formula & symmetry & case & functional & remark & result & lab value \\
\hline
CoAl & P4/mmm & on the lattice of TaAl & r2SCAN & - & net spin moment 0.92 Bohr magnetons per atom & - \\
MgZn & P-6m2 & - & LDA & - & cell volume per atom 17.0 A^3/atom & - \\
Ti$_{2}$AlC MAX phase & P6$_{3}$/mmc & biaxially strained by -1% in the (0001) plane & PBEsol & - & room-temperature resistivity 11.1 μΩ-cm & unstrained Ti2AlC (P63/mmc): resistivity = 39 μΩ cm (300 K) \\
Rb$_{2}$HfBr$_{6}$ & P-3m1 & - & DD-r2SCANH with spin-orbit coupling & - & DD-r²SCANH E$_{g}$(min. direct) − E$_{g}$(fundamental) 0.00 eV & - \\
BaPb$_{2}$Sb$_{2}$ & P-3m1 & - & optB86b-vdW & - & net spin moment 0.00 Bohr magnetons per atom & - \\
Hg$_{2}$Sn$_{3}$S$_{8}$ & R-3m & - & r2SCAN+rVV10 & without LO-TO splitting & highest Γ-point phonon frequency 358 1/cm & - \\
cristobalite-type BAsO4 & I-4 & +1% biaxial strain in the (001) plane & HSE06 & - & theoretical minimum direct band gap 7.131 eV & - \\
Ra$_{10}$V$_{6}$O$_{25}$ & P-6 & element: O & r2SCAN, with a core hole & - & mean O 1s core-level binding energy from core-hole calculations 529.30 eV; range of O 1s core-level binding energies across sites 3.09 eV & - \\
ZrCuAl$_{2}$ & R-3m & - & PBEsol, Reuss's bound at 300 K & - & PBEsol Reuss bulk modulus K$_{R}$ at 300 K 122.3 GPa & - \\
AlB2-type TaB2 & P6/mmm & - & SCAN & - & cell volume per atom 9.0 A^3/atom & volume = 8.98 Å³/atom (diffraction) \\
demicheleite-(Br) (BiSBr) & Pnma & - & r2SCAN+D4 & - & inter-chain binding energy per unit length 295 meV/Å & - \\
La$_{2}$CCl$_{2}$ & P-3m1 & - & r2SCAN+D4 & - & theoretical density 4.54 g/cc & - \\
Mn$_{4}$SeS$_{3}$ & P-6m2 & - & r2SCAN & - & theoretical direct gap E$_{g}$^dir 1.61 eV & - \\
GaP:Be,Te ([Be] = 10^19.8 cm⁻³, [Te] = 10^19.7 cm⁻³) grown at 1000 °C with anion share 0.35 & - & - & HSE (33% exact exchange) defect energies in mass action & - & log10 of the hole concentration in cm⁻³ 18.99 & - \\
SnHfTe₄ & Cmc2₁ & - & HSE06 & - & theoretical direct gap E$_{g}$^dir 0.68 eV & - \\
KF$_{3}$ & R-3m & - & HSE06 & - & theoretical energy gap 4.30 eV & - \\
MgCl$_{2}$·2H$_{2}$O & C2/m & - & r2SCAN+rVV10 & - & ΔH$_{f}$ -1.51 eV atom⁻¹ & formation enthalpy = -1280 kJ/mol for MgH4(ClO)2 (298.15 K, solution calorimetry) \\
BaPtCl$_{6}$ & R-3 & - & r2SCAN & - & cell volume per atom 25.3 A^3/atom & - \\
SrI$_{2}$ & I4/m & - & r2SCAN+rVV10 & - & theoretical density 3.42 g/cc; energy above the convex hull of competing phases 53 meV atom⁻¹; crystal binding energy relative to isolated atoms 3.51 eV atom⁻¹ & SrI2 (Pbca): cohesive energy = 225.5 kcal/mol; SrI2 (SrI2-I orthorhombic, Pbca): density = 4.59 g/cm³ \\
RbK2AlF6 & Fm-3m & - & HSE06 & - & theoretical energy gap 8.13 eV & - \\
Li$_{3}$TlTiSe$_{4}$ & P-43m & - & HSE06 & - & theoretical direct gap E$_{g}$^dir 3.25 eV & - \\
NaTiS$_{2}$ & R-3m & - & LDA & - & near-Fermi-level density of states (DOS, window half-width ≈ 0.2 eV) 0.602 states/eV per atom; mean magnitude of the group velocity on the Fermi surface 3.184 10⁵ m/s & - \\
rocksalt ScN & Fm-3m & +2.4% strain applied along the [110] axis & PBEsol & - & theoretical density 4.331 g/cc; mean nearest-neighbor separation 2.221 angstrom; minimum first-shell distance around N 2.221 angstrom; largest N–ligand distance in the first coordination shell 2.256 angstrom; average Poisson strain -0.434 % & unstrained ScN (cubic, Fm-3m): density = 4.21 g/cm³ (theoretical (fully dense) density) \\
NaLu$_{2}$PS$_{2}$ & R-3m & - & DD-r2SCANH with spin-orbit coupling & - & theoretical energy gap 1.54 eV & - \\